Calculated properties

Within r2SCAN shifted to the HSE06 gap with spin–orbit coupling, FrLiI2 [#129] is found to have a direct absorption onset at α = 1 μm⁻¹ of 4.53 eV, a calculated absorption threshold measured from the band-gap energy of 0.20 eV, a direct absorption onset at α = 10 μm⁻¹ of 5.38 eV, a direct absorption coefficient at 589 nm of 0.00 per μm and an ideal PCE at 0.5 μm absorber thickness (direct transitions only) of 0.0 %.
a-GeO2–TiO2 (51 mol% GeO2, 49 mol% TiO2) was studied in r2SCAN+rVV10 (remark: a learned potential made the glass; this method failed its lab check; its conductivities tend to be low), where its AF thermal conductivity at 300 K equals 0.802 W/(m K) and its thermal diffusivity D at T = 300 K equals 0.364 mm²/s.
stishovite (silica) [#136] was studied in PBE0, where its calculated lowest direct bandgap equals 8.54 eV, its ρ_calc equals 4.29 g/cc and its formation energy ΔEcp relative to the most competing phases equals 175 meV atom⁻¹. Experiment gives it an optical gap of 8.75 eV (single crystal, 290 K, optical absorption threshold) and a density of 4.29 g/cm³ (stishovite (rutile structure), 298 K).
Within PET-OMat-S (machine-learned potential), Sr2CaPbS4 [#10] is found to have an incompressibility of 51 GPa.
P4/nmm NaMgAs(001)/P4_2/nmc HfO2(001) was studied in r2SCAN+rVV10, where its work of interfacial separation equals 0.582 J m-2, its shortest distance across the interface equals 2.23 Å and its interfacial dipole equals -1.32 eV.
Within r2SCAN, BaBi2Ga2O7 [C2] is found to have a Ba 5p PDOS per atom integrated over occupied states of 5.9, a centroid of the occupied Ba 5p PDOS (E_VBM = 0) of -10.25 eV, a Bi 6s PDOS per atom integrated over occupied states of 1.6, a centroid of the occupied Bi 6s PDOS (E_VBM = 0) of -7.85 eV, a Bi 6p PDOS per atom integrated over occupied states of 1.5 and a centroid of the occupied Bi 6p PDOS (E_VBM = 0) of -2.80 eV.
Within r2SCAN, BaBO2(OH) [#14] is found to have a distance between the nearest hydrogen and oxygen atoms of 1.01 Å, a distance between the nearest boron and oxygen atoms of 1.35 Å and a distance between the nearest barium and oxygen atoms of 2.66 Å.
Within vdW-DF-cx, Nb5RuSiGe [#25] (1 + 1 superlattice) is found to have a D(E) averaged from about 0.4 eV below to about 0.4 eV above EF of 0.543 states/eV per atom.